* rhombohedral ordered NaBr$_{0.2}$Cl$_{0.8}$ [R$\bar{3}$m]: r²SCAN average net Bader charge per Na atom 0.88 e, average net Bader charge per Br atom -0.87 e, average net Bader charge per Cl atom -0.88 e
* tetragonal Sc$_2$ZrZnN (scandium zirconium zinc nitride) [P4/mmm], (101) surface plane, terminated by ScZnN over ScZr and, on the other side, terminated by ScZr over ScZnN: r²SCAN mean E$_{surf}$ 2.09 J/m2, average of the principal surface stresses (mean of both faces, tension positive) 1.5 N/m
* La5GeS4 [I4/m]: r2SCAN+rVV10 second-order elastic constant C$_{16}$ 26.9 GPa
* monoclinic intermetallic Au$_6$Ag$_2$In(010) [C2/m], 8.3 Å thick layer: PBEsol surface energy σ 1.09 J/m2
* Cs2TlNi2F7 [I4/mmm]: r2SCAN+U distance to the convex hull 18 meV per atom, density 6.05 g/cc, E$_{form}$ (SOC) -2.472 eV per atom
* GdCrO3 [Pnma], at 600 K: r2SCAN+U κ$_{lat}$ 4.5 W/m·K, lattice contribution to thermal conductivity in the isotopically pure limit 4.5 W/m·K, lattice contribution to the thermal conductivity with 100 nm grains 3.2 W/m·K, lattice thermal diffusivity α$_L$ 1.3 mm²/s, constant-volume heat capacity 3.44 MJ/(m³ K), specific-heat-weighted anharmonic phonon linewidth in percent of frequency 3.2
* PbTe [P63/mmc], -1.6% uniaxial strain along [11-20]: r²SCAN V/N 35.2 Å³ per atom [measured: unstrained PbTe (Fm-3m): volume 33.90 Å³/atom (diffraction)]
* monoclinic BaYAgO$_3$ (barium yttrium silver oxide) [P2$_1$/m], (100) surface plane, terminated by Ba over O: r²SCAN outward shift δz of outer Ba atoms with respect to mid-slab -0.48 angstrom
* cubic intermetallic CrMnIrAl [F$\bar{4}$3m]: r²SCAN real part of the relative permittivity at 633 nm 8.6, absorptive part ε$_2$ of the complex permittivity for 633 nm light 25
* orthorhombic yttrium monoxide (YO) [Fddd]: r²SCAN PDOS(E$_F$) of yttrium 4d orbitals per eV per atom of Y 0.19, PDOS(E$_F$) of oxygen 2p orbitals per eV per atom of O 0.014
* tetragonal K$_2$YbCl$_4$ (potassium ytterbium chloride) [I4/mmm]: PET-OMat-S (machine-learned potential) lowest optical-branch frequency at the BZ center (negative for an imaginary mode) 31.31 cm-1
* BaPdAgSb2 [P4/nmm]: r2SCAN+rVV10 Pd quadrupolar coupling magnitude 16.3 MHz, position of the highest-frequency peak in the palladium NQR spectrum 4.89 MHz, silver electric field gradient (V$_{zz}$) -2.10 ×10²¹ V/m², Ag-site field-gradient asymmetry parameter 0.00
* tetragonal intermetallic SrYMgIn [P4mm]: r²SCAN m(Y) 0.07 μ_B
* a-In$_2$O$_3$–ZnO–Al$_2$O$_3$ (43.8 mol% In$_2$O$_3$, 43.8 mol% ZnO, 12.5 mol% Al$_2$O$_3$): r2SCAN+rVV10 (remark: a learned potential made the glass) density 6.07 g/cc
* tetragonal CuZnTe$_2$ (copper zinc telluride) [I$\bar{4}$2d]: r2SCAN+rVV10 absorptive part of the interband relative permittivity at 0.5 eV 14, absorptive part of the interband relative permittivity at 0.75 eV 22, absorptive part of the interband relative permittivity at 1 eV 8.0, absorptive part of the interband relative permittivity at 1.25 eV 3.8, absorptive part of the interband relative permittivity at 1.5 eV 1.9, absorptive part of the interband relative permittivity at 2 eV 0.72
* monoclinic lanthanum diselenide (LaSe$_2$) [P2$_1$/c], (001) surface plane, 4.2 Å thick layer: LDA (remark: doubtful: it includes the strain energy of another functional's geometry) surface energy σ 0.65 J/m2